Calculated properties

Q: What does DFT-r2SCAN give for ZrVZn4 in F-43m, No. 216?
A: The average volume per atom is 15.3 A^3/atom.

Q: What does r²SCAN+rVV10 give for CdTe?
A: The average volume per atom is 34.6 A^3/atom.
Experiment gives it a volume of 34.01 Å³/atom (diffraction).